Simulation summary

| formula | symmetry | case | theory | result | experiment |
|---|---|---|---|---|---|
| SnHgCu₂S₄ | Pmn2₁ | - | r2SCAN meta-GGA | vibrational free energy (50 K) 32 meV/atom; vibrational free energy (100 K) 27 meV/atom; vibrational free energy (200 K) 6 meV/atom; vibrational free energy (298 K) -26 meV/atom; vibrational free energy (600 K) -166 meV/atom; vibrational free energy (1000 K) -410 meV/atom | - |
| cubic perovskite ZnAgF₃ | - | - | r2SCAN meta-GGA | volume 12.7 Å³/atom | volume = 11.77 Å³/atom (diffraction) |
| YMnRuSi2 | I-4m2 | - | r2SCAN meta-GGA | shear modulus 88.3 GPa; Young's modulus 220 GPa; Poisson ratio 0.24; density 6.14 g/cm³; hydrostatic bulk modulus 144 GPa; universal anisotropy index 0.13 | - |
| Zr4NiGe | I422 | Sn substituting for Ge, 1 in 4 | HSE06 hybrid DFT | density of states within about 0.4 eV of the Fermi level 0.876 states/eV per atom | - |
| CaCoCmO4 | I4mm | - | r2SCAN+U | hole mass (in the ab plane) 3.4 m_e; hole mass (along c) 4.4 m_e | - |
| CaNa₂SbH | P4/mmm | - | r2SCAN meta-GGA | electron density of states mass 0.80 m_e; effective density of conduction states at 300 K 1.8e+19 per cm³; distance to the next conduction band 0.00 eV; hole mass 0.41 m_e; hole density of states mass 1.0 m_e; effective density of valence states at 300 K 2.6e+19 per cm³ | - |
| TiCr₂Na₂Se₆ | C2/m | - | r2SCAN + spin-orbit coupling | magnetic anisotropy constant 0.035 MJ/m³; magnetic anisotropy energy 0.027 meV per magnetic atom; spin magnetisation 0.28 T | - |
| AlAgY₂ | P4/mmm | - | r2SCAN meta-GGA | states at the Fermi level 0.56 per eV per atom | - |